Calculated properties

We ran r²SCAN on Li2AgSiO4 (C2/c) and found that its largest atomic moment is 0.39 μB, its magnetisation is 0.00 T and its lead of parallel spins over the best other order is -60 meV per magnetic atom. When YHg2 (#191) is calculated with r²SCAN, the shear modulus is 34.5 GPa, the Young's modulus is 89.4 GPa, the Poisson ratio is 0.30, the density is 11.4 g/cm³, the hydrostatic bulk modulus is 70.2 GPa and the universal anisotropy index is 0.35. When Fm-3m Ag(111) on Fd-3m La2Hf2O7(110) is calculated with r2SCAN+rVV10, the shortest distance across is 2.28 Å and the interface dipole is 1.13 eV. We ran r²SCAN on sodium indate (NaInO2) (#166) and found that its rms displacement along one axis at 298 K (Na) is 0.099 Å, its rms displacement along one axis at 298 K (In) is 0.065 Å and its rms displacement along one axis at 298 K (O) is 0.076 Å. We ran GGA-PBEsol on Sm3InN (#221) and found that its density of states within about 0.4 eV of the Fermi level is 4.135 states/eV per atom, its spin polarisation near the Fermi level is 83.50 % and its largest spin moment on one atom is 5.356 μB. When antifluorite magnesium plumbide is calculated with PBE0, the bulk modulus is 42 GPa. In experiments on it, the bulk modulus is 38.6 GPa (Voigt average from measured stiffnesses). We ran r2SCAN+rVV10 with HSE06 band edges on a F-43m BP(110)/F-43m ZnS(110) junction and found that its valence offset (film less substrate) is 1.86 eV and its conduction offset (film less substrate) is 0.406 eV. We ran r2SCAN+rVV10 on Sr2MgBiSb (#36) and found that its vibrational free energy (50 K) is 20 meV/atom, its vibrational free energy (100 K) is 13 meV/atom, its vibrational free energy (200 K) is -15 meV/atom, its vibrational free energy (298 K) is -54 meV/atom, its vibrational free energy (600 K) is -219 meV/atom and its vibrational free energy (1000 K) is -498 meV/atom. We ran r2SCAN with spin–orbit coupling on free holes in TaRhSn (#216) (remark: The undoped crystal's own electrons and holes change the coefficient by 10 μV/K or more up to 10¹⁸ per cm³ at 900 K, and the second set's often at heavier doping and lower temperature too. Those values hang on the gap, and on giving electrons and holes the same relaxation time. HSE06 gives these bands a gap of 1.45 eV) and found that its Seebeck coefficient at 600 K (doping 1e+18 per cm³) is 803 μV/K, its Seebeck coefficient at 600 K (doping 1e+19 per cm³) is 605 μV/K, its Seebeck coefficient at 600 K (doping 1e+20 per cm³) is 410 μV/K and its Seebeck coefficient at 600 K (doping 1e+21 per cm³) is 232 μV/K. We ran r²SCAN on CsCr5Se8 (#12) and found that its effective density of valence states at 300 K is 8.6e+19 per cm³, its distance to the next valence band of its spin is 0.03 eV and its distance to the valence top of the other spin is 0.26 eV. When Zn on Y's site in cubic Y2O3 (Ia-3) is calculated with HSE06 (remark: some electrons of Zn_Y(-3) may be the host's own), the net spin moment (charge -3) is 0 μB. We ran r2SCAN shifted to the HSE06 gap on BiTa3(PO4)6 (#146) and found that its onset of direct absorption at 1 per μm is 4.61 eV, its calculated onset above band gap is 0.04 eV, its onset of direct absorption at 10 per μm is 5.26 eV, its direct absorption at 589 nm is 0.00 per μm and its efficiency of an ideal solar cell 0.5 μm thick by direct absorption is 0.0 %. When Rh6IrZn (#12) is calculated with r²SCAN, the plasma frequency is 3.77 eV, the rms Fermi velocity is 2.78 ×10⁵ m/s, the resistivity times mean free path is 10.6 ×10⁻¹⁶ Ω m², the lowest plasma frequency is 3.67 eV, the highest plasma frequency is 3.88 eV and the resistivity times mean free path along best axis is 10.0 ×10⁻¹⁶ Ω m². We ran HSE06 on Cu8In3Sn (R3m) and found that its energy of formation is -0.05 eV per atom. We ran r²SCAN on Zr2Ru6C (#225) and found that its elastic constant (C11) is 375 GPa, its elastic constant (C12) is 203 GPa and its elastic constant (C44) is 152 GPa. We ran r²SCAN on TiNbB2 (Amm2) and found that its bulk modulus is 244 GPa. We ran r2SCAN+U on GaVO3 (#2) and found that its largest atomic moment is 1.50 μB, its magnetisation is 0.00 T and its lead of parallel spins over the best other order is -12 meV per magnetic atom. When BiRhHf16Ti6O48 (#65) is calculated with r2SCANh, the energy of formation is -3.41 eV per atom. We ran GGA-PBEsol on Cd2SSe (P-4m2) (+4.5% biaxial strain in the (110) plane, other dimensions held) and found that its energy relative to the unstrained cell is 35.66 meV/atom and its mean in-plane stress, positive in tension is 4.389 GPa. We ran PBE0 on Mg on Zr's site next to Nb on Zr's site in monoclinic ZrO2 (P21/c) and found that its binding energy (positive if they attract) (Mg_Zr(-2) + Nb_Zr(+1) → Mg_Zr–Nb_Zr(-1)) is 0.55 eV, its binding energy (positive if they attract) (Mg_Zr(-2) + Nb_Zr(0) → Mg_Zr–Nb_Zr(-2)) is 0.10 eV and its binding energy (positive if they attract) (Mg_Zr(-2) + Nb_Zr(-1) → Mg_Zr–Nb_Zr(-3)) is -0.30 eV. We ran HSE06 on BaAsF5 (#57) and found that its calculated band gap is 6.74 eV. When Hf2VSe4Te2 (P3m1) is calculated with HSE06, the density of states within about 0.2 eV of the Fermi level is 0.183 states/eV per atom, the spin polarisation near the Fermi level is 47.31 % and the largest spin moment on one atom is 1.831 μB. We ran HSE06 with spin–orbit coupling on free holes in In2SiTe6 (#15) and found that its Seebeck coefficient at 900 K (doping 1e+18 per cm³) is 602 μV/K, its Seebeck coefficient at 900 K (doping 1e+19 per cm³) is 527 μV/K, its Seebeck coefficient at 900 K (doping 1e+20 per cm³) is 329 μV/K and its Seebeck coefficient at 900 K (doping 1e+21 per cm³) is 130 μV/K. When MgTl2SiSe4 (#121) ((001) plane strained biaxially by +2%) is calculated with SCAN, the volume is 27.6 Å³ per atom. We ran r²SCAN on sodium pentafluoroantimonate(III) (Na2SbF5) (#19) and found that its distance to the next valence band is 0.00 eV. When Hf2PdZn (#123) is calculated with r²SCAN, the unscreened plasma energy of free electrons is 4.45 eV, the least unscreened plasma energy over polarisations is 4.37 eV, the lowest plasmon is 14.09 eV, the plasmonic quality −ε1/ε2 at 633 nm is 0.16, the sunlight absorbed by an opaque piece is 41 % and the daylight through a 10 nm film is 26 %. We ran r²SCAN on Bi2NiGaO6 (#146) and found that its mean spins with what they induce (Ni) is 2.39 μB. When a Hf substitutional on Nd (Hf(Nd)) in neodymium iodate (Nd(IO3)3) (#14) (in equilibrium with the host's decomposition products) is calculated with r2SCAN with HSE06 band edges, the formation energy with Fermi level in mid gap is 2.05 eV. When chalcopyrite copper indium telluride is calculated with HSE06, the calculated band gap is 0.99 eV. Experiment gives it a band gap of 1.06 eV. When Ba6As3N (#148) is calculated with r2SCAN+rVV10, the mean electron mass is 0.32 electron masses. When Pnma BaI2(100) on Fm-3m LiBr(100) is calculated with r2SCAN+rVV10, the work of separation is 0.235 J/m², the shortest distance across is 2.85 Å and the interface dipole is 0.633 eV. We ran r2SCAN with spin–orbit coupling on free holes in ZnZr(SO4)3 (#161) (remark: The holes are so heavy that they may hop rather than move in bands, which the calculation assumes) and found that its highest power factor over relaxation time (300 K) is 7.9 ×10¹⁰ W/(m K² s), its highest power factor over relaxation time (600 K) is 7.8 ×10¹⁰ W/(m K² s) and its highest power factor over relaxation time (900 K) is 7.3 ×10¹⁰ W/(m K² s).